{"formula": "monoclinic Al3InN3P", "sg": "Cm", "xc": "r2SCAN", "calculated band gap [eV]": 0.00}
{"formula": "monoclinic GaCs2H3P4O14", "sg": "P2_1/c", "xc": "r2SCAN", "elastic constant (C11) [GPa]": 69.5, "elastic constant (C12) [GPa]": 16.1, "elastic constant (C13) [GPa]": 15.2, "elastic constant (C22) [GPa]": 61.6, "elastic constant (C23) [GPa]": 25.4, "elastic constant (C33) [GPa]": 38.2}
{"formula": "rhombohedral cadmium iodide", "sg": "R-3m", "measured": "CdI2 (P3m1): volume 35.47 Å³/atom (diffraction)", "xc": "r2SCAN+D3(BJ)", "volume [Å³ per atom]": 36.1}
{"formula": "tetragonal In2BaSe4", "sg": "P4/nbm", "xc": "r2SCAN+rVV10", "density [g/cm³]": 5.22, "cohesive energy [eV/atom]": 3.85}
{"formula": "Mg3Ir2PdIn3", "sg": "P-62m", "xc": "PBEsol", "lowest optical phonon at the zone centre (negative if imaginary) [cm⁻¹]": 72.26}
{"formula": "rhombohedral GaIn3PSb3", "sg": "R3m", "case": "at 1.5 GPa", "xc": "PET-OMat-S (machine-learned potential)", "volume [Å³ per atom]": 31.3}
{"formula": "C38H30CuN4O4", "sg": "P-1", "xc": "HSE06", "sizes of the largest moments within atomic spheres (Cu) [μB]": 0.70}
{"formula": "rhombohedral V7Ti", "sg": "R-3m", "xc": "r2SCAN", "elastic constant (C11) [GPa]": 161, "elastic constant (C12) [GPa]": 105, "elastic constant (C13) [GPa]": 99.3, "elastic constant (C33) [GPa]": 186, "elastic constant (C44) [GPa]": 50.5, "elastic constant (C14) [GPa]": 4.2}